wurtz-stannite HgAg₂GeS₄ was studied in MACE-MPA-0 (machine-learned potential), where its volume equals 23.9 Å³ per atom.

Within r2SCAN+rVV10, trigonal Nb₃Ru₂Ba₆TlO₁₈ (space group P3̄m1) is found to have a volume of 14.8 Å³ per atom.

Mg2Cd2S3Se (space group Cmm2) was studied in PET-OMat-S (machine-learned potential), where its volume equals 25.5 Å³ per atom.

Within DFT-r2SCAN, tetragonal Ag₅LaCa₄ (space group P4/mmm) is found to have a volume of 25.6 Å³ per atom.

tetragonal Al₂AuNi₂ (space group P4/mbm) was studied in DFT-r2SCAN, where its volume equals 13.1 Å³ per atom.

Within r2SCAN+rVV10, monoclinic PaSr₂Cs₃Se₆ (space group C2/m) is found to have a volume of 35.0 Å³ per atom.

trigonal Rb₂CsAt₃ (space group P3̄m1) was studied in r2SCAN+rVV10, where its volume equals 54.6 Å³ per atom.

CuAg4Au4 (space group I4/mmm) was studied in DFT-r2SCAN, where its volume equals 16.8 Å³ per atom.

rhombohedral Cr₂TlTe₄ (space group R3̄m) was studied in r2SCAN+rVV10, where its volume equals 27.1 Å³ per atom.

Within DFT-r2SCAN, SrPt4Ga6 (space group P-6m2) is found to have a volume of 17.4 Å³ per atom.

Within DFT-r2SCAN, YLF (YLiF₄) is found to have a volume of 11.9 Å³ per atom. As measured, it has a volume of 11.93 Å³/atom (diffraction).

orthorhombic Pd₂Y₂Ge (space group Immm) was studied in OFR2, where its volume equals 20.1 Å³ per atom.

D022 Al₃Ta (under biaxial strain of -1.5% in the (100) plane) was studied in PET-OMat-S (machine-learned potential), where its volume equals 15.7 Å³ per atom. Measurements on unstrained Al3Ta (I4/mmm) find a volume of 15.75 Å³/atom (293 K, diffraction).

Within DFT-r2SCAN, monoclinic NiNbTaP (space group P2₁/m) is found to have a volume of 14.3 Å³ per atom.

rocksaline MoMgN₂ (under biaxial strain of +2.4% in the (112̄0) plane) was studied in DFT-r2SCAN, where its volume equals 10.0 Å³ per atom. In experiments on unstrained MoMgN2 (P63/mmc), the volume is 9.68 Å³/atom (298 K, diffraction).

Within SevenNet-0 (machine-learned potential), monoclinic Pd₂Mn (space group C2/m) (remark: not the ground state) is found to have a volume of 15.3 Å³ per atom.